First-principles data

Compound	Symmetry	Case	experimental value	Method	Result
C₈H₁₄Cu₂N₆O₅	C2/c, #15	-	-	r2SCAN+rVV10	hole mass (at 3° from [101]) 16 m_e; hole mass (at 16° from [10−1]) 44 m_e
Cl₆MgZr	P3̄1c, #163	-	-	r2SCAN+rVV10	field gradient Vzz (Mg) 0.00 ×10²¹ V/m²; field gradient Vzz (Zr) 0.67 ×10²¹ V/m²; field gradient's asymmetry (Zr) 0.00; quadrupole coupling size (Zr) 2.85 MHz; highest NQR line (Zr) 0.855 MHz; field gradient Vzz (Cl) -5.10 ×10²¹ V/m²
BO₄RbTi	F4̄3m, #216	-	-	PET-OMat-S (machine-learned potential)	volume 16 Å³/atom
BiO₆ScZn₂	R3, #146	-	-	r²SCAN	bulk modulus 167 GPa
orthorhombic inverse perovskite OSiSr₃ (100)	-	d_slab = 14.1 Å	-	HSE	surface electron affinity 1.5 eV
chalcopyrite copper gallium ditelluride	-	gallium-on-tellurium antisite defect	-	r2SCAN+rVV10 with HSE06 band edges	transition level above valence band (-1/-2) 1.20 eV; transition level below conduction band (-1/-2) 0.20 eV
alpha-quartz germanium(IV) oxide	-	fluorine substitutional on oxygen complexed with a hydrogen interstitial	-	HSE	binding energy (positive if they attract) (between neutral defects) 2.57 eV
potassium fluoroboratoberyllate (KBe₂(BO₃)F₂)	R32, #155	-	optical gap = 8.43 eV (UV absorption edge)	GW (G0W0 from r2SCAN)	theoretical band gap 10.1 eV